First-principles data

formula & symmetry & case & lab value & method & remark & result \\
\hline
Ba3Ag2In & Cmmm & - & - & r2SCAN & - & formation energy -0.3 eV/atom \\
ZrTeSe & P3m1, trigonal & - & - & r²SCAN+rVV10 & - & plasma frequency 0.59 eV; rms Fermi velocity 2.61 ×10⁵ m/s; resistivity times mean free path 424 ×10⁻¹⁶ Ω m²; lowest plasma frequency 0.25 eV; highest plasma frequency 0.70 eV; resistivity times mean free path along best axis 315 ×10⁻¹⁶ Ω m² \\
AgCu$_{2}$GaS$_{4}$ & I$\bar{4}$2m, tetragonal & - & - & PBEsol+DMFT & - & largest lasting moment of a d shell in the paramagnet 0.027 μB; largest instantaneous moment of a d shell 0.454 μB \\
CsAu(N$_{3}$)$_{4}$ & C2/c, monoclinic & - & - & r²SCAN shifted to the HSE06 gap & - & computed onset above band gap 0.17 eV; onset of direct absorption at 10 per μm 3.39 eV; direct absorption at 589 nm 0.00 per μm; efficiency of an ideal solar cell 0.5 μm thick by direct absorption 6.5 % \\
PtTeS/PtTe$_{2}$ heterobilayer & - & - & - & r²SCAN+rVV10 with HSE06 band edges & unreliable, as it has next to no gap; this method failed a lab check: barrier for holes & hole barrier from the lower sheet into the upper 1.324 eV \\
Zr3AlC & Pm-3m & - & - & N12 & - & lowest optical phonon at the zone centre (negative if imaginary) 201.0 cm⁻¹ \\
TiRh$_{4}$Zn$_{3}$ & I4/mmm, tetragonal & - & - & r2SCAN & - & shear modulus 82.3 GPa; Young's modulus 217 GPa; Poisson ratio 0.32; density 10.1 g/cm³; hydrostatic bulk modulus 204 GPa; universal anisotropy index 0.24 \\
Sr2CuIn3 & Cm & - & - & PET-OMat-S (machine-learned potential) & - & volume 28 Å³/atom \\
perovskite YTiO$_{3}$ & Pnma, orthorhombic & - & ordered moment 0.753 μB (for Ti, 2 K, neutron powder diffraction), net moment 0.168 μB/atom (in a field of 7 T along the easy axis, at 5 K, by SQUID magnetometry, on a single crystal) & HSE06 & - & largest atomic moment 0.67 μB; magnetisation 0.20 T; lead of parallel spins over the best other order 3 meV per magnetic atom \\
CsAlSbH & R3m & - & - & r²SCAN+rVV10 shifted to the HSE06 gap & - & computed onset above band gap 0.09 eV; onset of direct absorption at 10 per μm 2.99 eV; direct absorption at 589 nm 0.00 per μm; efficiency of an ideal solar cell 0.5 μm thick by direct absorption 12.1 % \\
hafnium disulphide & Fd$\bar{3}$m, cubic & - & - & r2SCAN & - & electron Frohlich coupling 1.27; electron polaron binding 43 meV; electron polaron mass 0.44 m_e; hole Frohlich coupling 1.93; hole polaron binding 67 meV; hole polaron mass 1.3 m_e \\
Sc$_{2}$RuRh & Fm$\bar{3}$m, cubic & - & - & r2SCAN & - & bulk modulus 153 GPa \\
BaIr$_{2}$O$_{6}$(40$\bar{4}$1) surface & R3, rhombohedral & - & - & r2SCAN & - & surface energy 1.0 J/m2 \\
CuCo2Cl6 & C2/c & - & - & r²SCAN+U+rVV10 & - & electron density of states mass 17 m_e; effective density of conduction states at 300 K 1.8e+21 per cm³; distance to the next conduction band of its spin 2.29 eV; hole mass 6.1 m_e; hole density of states mass 10 m_e; effective density of valence states at 300 K 7.9e+20 per cm³ \\
Zr$_{2}$NbAg & - & (110)-cut slab, about 7 Å thick, with Li for the outermost Ag & - & PBEsol & - & work function 4.1 eV \\
MgPdF$_{4}$ & Cmmm, orthorhombic & - & - & HSE06 & - & computed least direct gap 4.01 eV \\
Hf$_{3}$TiPd$_{2}$ & P4mm, tetragonal & -1.6% biaxial strain in the (001) plane & - & r2SCAN & without LO-TO splitting & highest zone-center phonon 259 cm-1 \\
CuF2 & P42/mnm & - & - & LAK & not the ground state & magnetic moment 0.0 μB/atom \\
Cs3NaPu2Cl9 & P-3m1 & - & - & r²SCAN+U & - & states at the Fermi level per eV per atom of its element (Pu 6d) 0.015; states at the Fermi level per eV per atom of its element (Pu 5f) 2.66; states at the Fermi level per eV per atom of its element (Cl 3p) 0.022 \\
CaLa & P-3m1 & - & - & r2SCAN & - & nearest neighbours (La–La) 3.73 Å; nearest neighbours (Ca–Ca) 3.87 Å \\
ZnSn2Sb2 & I41/amd & - & - & r²SCAN+rVV10 & - & magnetic moment 0.0 μB/atom \\
Zn$_{4}$TeSe$_{3}$ & P3m1, trigonal & - & - & r²SCAN+rVV10 & - & shear modulus 28 GPa; Young's modulus 72 GPa \\
AgP2 & C2/c & - & - & r2SCAN & - & magnetic moment 0.0 μB/atom \\
C$_{16}$H$_{15}$NO$_{3}$S$_{2}$ & P$\bar{1}$, triclinic & point defect Vac$_{O}$, site 2i at 0.31 0.59 0.28, in equilibrium with the phases into which the crystal would decompose & - & r²SCAN+rVV10 with HSE06 band edges & - & formation energy with Fermi level in mid gap -0.02 eV \\